Calculated properties

Formula	Space group	System	Theory	Theoretical smallest direct gap [eV]	measured
zinc-blende aluminum phosphide	-	+1.6% biaxial strain in the (110) plane	GW (G0W0@LDA)	3.617	unstrained AlP (F-43m): smallest direct gap 3.62 eV (experimental value from Madelung's handbook)
ZrPtGe	F-43m	+2% biaxial strain in the (111) plane	GW (G0W0@PBE)	2.049	-
CsCuH2O2	C2	-	HSE06	4.529	-
wurtzite BP	P63mc	-2.4% biaxial strain in the (11-20) plane	WC	2.363	BP (F-43m): smallest direct gap 4.25 eV (film, photo- and electroreflectance)
zinc-blende SiGe	F-43m	-	B3LYP	3.012	-
Ga2AlPAs2	Cm	-	HSE06@PBE	2.124	-
antifluorite potassium sulfide	-	at 8 GPa	HSE06@PBE	4.460	-
Sc2AlN3	I4/mmm	-	r2SCAN	0.797	-
fluorite-type SrCl2	Fm-3m	+2% biaxial strain in the (001) plane	LDA	5.354	unstrained SrCl2 (Fm-3m): band gap 7.5 eV (Cl K and L2)
zinc-blende ZnS	F-43m	at 6 GPa	PBE+D3	2.463	ZnS (zincblende, F-43m) at ambient pressure: band gap 3.68 eV (300 K)
marcasite-type RuAs2	Pnnm	-	GLLB-SC	1.142	-
cubic barium fluoride	-	-	r²SCAN+rVV10	7.414	smallest direct gap 11.0 eV (far-UV reflectance)